Computed values

Task: estimate the HSE06+D3 result for ordered GaTe0.5S0.5 [P6_3mc] (under 1 GPa).
Answer: volume 25.5 Å³ per atom

Task: estimate the DFT-r2SCAN result for Sc4Cu3Au [Pmmm].
Answer: volume 17.6 Å³ per atom

Task: estimate the r²SCAN+rVV10 result for SnHg2F6 [P-1].
Answer: volume 16.0 Å³ per atom

Q: What does DFT-r2SCAN give for BiAgOS [P4/nmm]?
A: The volume is 17.9 Å³ per atom.

Task: estimate the PET-OMat-S (machine-learned potential) result for W2IrNi [Pmm2].
Answer: volume 14.4 Å³ per atom

Task: estimate the r²SCAN+rVV10 result for orthorhombic tridymite (SiO2) [C2221] (-1% biaxial strain in the (001) plane).
Answer: volume 14.0 Å³ per atom
When unstrained SiO2 (C2221) is measured, the volume is 15.08 Å³/atom (diffraction).

Task: estimate the DFT-PBEsol result for Mo5Ta [Cmmm].
Answer: volume 15.7 Å³ per atom

Task: estimate the GAM result for LiO [C2/m].
Answer: volume 9.3 Å³ per atom
In the lab, LiO (P63/mmc) shows a volume of 8.37 Å³/atom (diffraction).

Task: estimate the DFT-r2SCAN result for a random alloy of Pt2Al1.5In1.5 [P-3m1].
Answer: volume 18.1 Å³ per atom

Task: estimate the r²SCAN+rVV10 result for MnSeI [Pmmn].
Answer: volume 27.9 Å³ per atom

Task: estimate the DFT-r2SCAN result for Ca4GeTe2S3 [C2] (-2.4% uniaxial deformation along [100]).
Answer: volume 26.4 Å³ per atom

Q: What does DFT-r2SCAN give for scheelite WSrO4?
A: The volume is 14.7 Å³ per atom.